First-principles data

formula	space group	system	theory	remark	result	experimental value
amorphous In83Sn17 oxide	-	-	r²SCAN+rVV10	a learned potential made the glass; this method failed its lab check; its conductivities tend to be low	100 K thermal conductivity by the Allen-Feldman (AF) method 0.449 W/(m·K); 150 K thermal conductivity by the Allen-Feldman (AF) method 0.591 W/(m·K); 200 K thermal conductivity by the Allen-Feldman (AF) method 0.690 W/(m·K); 250 K thermal conductivity by the Allen-Feldman (AF) method 0.758 W/(m·K); 400 K thermal conductivity by the Allen-Feldman (AF) method 0.859 W/(m·K); 500 K thermal conductivity by the Allen-Feldman (AF) method 0.889 W/(m·K)	-
Mn2Co2Ir2AlSi	P-4m2	-	r²SCAN	metallic, and in good metals electrons carry most of the heat	Pugh's ductility index (B/G) 2.13; vl 5.73 km/s; vt 3.08 km/s; average speed of sound 3.44 km/s; Debye temperature 441 K; minimum lattice thermal conductivity 1.2 W/(m·K)	-
half-Heusler YPtSb(110) deposited on perovskite GdScO3(001)	-	-	r²SCAN+rVV10	-	ideal work of separation 1.29 J/m^2; minimum distance across the interface d_min 2.16 Å; dipole potential step across the interface 0.663 eV	-
Ti3InB	Pm-3m	-	r²SCAN	-	ε′(633 nm) 18; imaginary permittivity ε″ at 633 nm 24	-
laurionite-type Pb(OH)Br	-	holes in the valence band	r²SCAN + spin-orbit coupling	-	Seebeck coefficient (1e+18 cm⁻³ doping, 600 K) 723 μV/K; Seebeck coefficient (1e+19 cm⁻³ doping, 600 K) 525 μV/K; Seebeck coefficient (1e+20 cm⁻³ doping, 600 K) 328 μV/K; Seebeck coefficient (1e+21 cm⁻³ doping, 600 K) 142 μV/K	-
K3HfTa2O9	P-3m1	Sb substituting for Ta, 1 in 6	PET-OMAD-S (machine-learned potential)	-	energy of substitution 5.6 eV	-
PbSiAs2	I-42d	-	PET-OMAD-S (machine-learned potential)	-	wavenumber of the lowest-lying optical phonon at the Brillouin zone centre (negative if imaginary) 22.58 cm^-1	-
bonshtedtite (Na3Fe(CO3)(PO4))	-	(100) surface, outermost layer O, subsurface O and NaFeO2	r²SCAN+U	-	magnetization integrated within the sphere around each topmost Fe atom 3.43 μ_B	-
K4Nb2S11	Pca2_1	-	B3LYP	-	computed electronic band gap 2.7 eV	-
PrUN2	R-3m	-	r²SCAN	4f moments left out	total magnetic moment per atom 0.0 μB/atom	-
La2Cu3Ga4Al	P-4m2	Va_Ga (q = 0) center (site 2 of 3), 30-site supercell	r²SCAN	-	average DOS within approximately ±0.4 eV of the Fermi level 0.485 states/eV per atom	-
Cu3Au-type CrPt3	-	-	r²SCAN+SOC	-	total magnetic moment per atom 0.8 μB/atom	net moment = 0.63 μB/atom (from the magnetisation, on an annealed alloy)
La2Zr2O5Se2	I4/mmm	electron carriers	HSE06 + spin-orbit coupling	-	largest ratio of power factor to scattering time at room temperature with a thermopower of at least 100 μV/K in magnitude 6.6 ×10¹⁰ W/(m K² s)	-
Zr2Rh5InB2	P4/mbm	-	r²SCAN	-	absorptive part of the interband relative permittivity at 0.5 eV 29; absorptive part of the interband relative permittivity at 0.75 eV 22; absorptive part of the interband relative permittivity at 1 eV 22; absorptive part of the interband relative permittivity at 1.25 eV 24; absorptive part of the interband relative permittivity at 1.5 eV 27; absorptive part of the interband relative permittivity at 2 eV 21	-
Li2SnN2	P-3m1	-	PBEsol	-	wavenumber of the lowest-lying optical phonon at the Brillouin zone centre (negative if imaginary) 253.3 cm^-1; mean κ_lat (T = 300 K) 11.50 W/(m·K); κ_lat ⊥ c at room temperature 14.06 W/(m·K); κL along the c axis at room temperature 6.371 W/(m·K); orientation-averaged phonon thermal conductivity at room temperature for isotopically pure material 11.86 W/(m·K)	-
MgTi	P4/nmm	-	r²SCAN	-	computed electronic band gap 0.0 eV	-